Simulation summary

Within r2SCAN+rVV10, HfTe5(010) on Te(10-10) (remark: this method failed a lab check: work of separation) is found to have an interface separation energy of 0.19 J m⁻².
The (210) surface of TaNiB in Pnma (no spin) was studied in r2SCAN, where its surface energy γ equals 3.06 J m⁻².
Within LDA, triclinic Ti2Sn3Se10 in P-1 is found to have a mean density of states in a window of roughly ±0.4 eV centred on EF of 0.419 states/eV per atom.
cubic Sc6Sn2ON in Fm-3m was studied in r2SCAN, where its imaginary part of the interband dielectric function at 0.5 eV equals 14, its imaginary part of the interband dielectric function at 0.75 eV equals 24, its imaginary part of the interband dielectric function at 1 eV equals 28, its imaginary part of the interband dielectric function at 1.25 eV equals 30, its imaginary part of the interband dielectric function at 1.5 eV equals 20 and its imaginary part of the interband dielectric function at 2 eV equals 5.4.
Within HSE06, triclinic Ga6N2P2BiSb in P1 is found to have a computed bandgap energy of 0.00 eV.
Within r2SCAN, tetragonal Ni2PtSb in P4/mmm is found to have a distance between the nearest nickel and platinum atoms of 2.67 Å and a distance between the nearest nickel and antimony atoms of 2.67 Å.
Measurements on CuPd (Pm-3m) find a formation enthalpy of -25.3 kJ/mol. Within HSE06, hexagonal CuPd in P-6m2 (remark: doubtful: it includes the strain energy of another functional's geometry) is found to have a heat of formation of -0.17 eV per atom.
Within r2SCAN+rVV10, a-Al–Si–O–N (30.4 at.% Al, 11.8 at.% Si, 34.6 at.% O and 23.1 at.% N) (remark: a learned potential made the glass) is found to have a vibrational specific heat (harmonic, T = 500 K) of 0.996 J/g·K and a vibrational specific heat (harmonic, T = 600 K) of 1.06 J/g·K.
tetragonal Pt2AuAl in P4/mmm was studied in optB86b-vdW, where its computed bandgap energy equals 0.00 eV.
orthorhombic SrYAuSi3 in Fmmm was studied in r2SCAN, where its rigidity modulus equals 56.6 GPa, its E-modulus equals 140 GPa, its ν equals 0.23, its mass density equals 5.90 g/cm3, its bulk modulus (K) equals 82.8 GPa and its A^U equals 0.32.
Within r2SCAN, cubic Nb6PtAu in Pm-3 is found to have a rigidity modulus of 81.1 GPa, an E-modulus of 215 GPa, a ν of 0.33, a mass density of 11.2 g/cm3, a bulk modulus (K) of 205 GPa and an A^U of 0.89.
Within revTPSS, trigonal AcScTeO6 in P312 (uniaxial strain ε = +1% along [0001]) is found to have an elastic strain energy of 0.355 meV atom⁻¹ and a uniaxial stress (+ tensile, − compressive) of 1.060 GPa.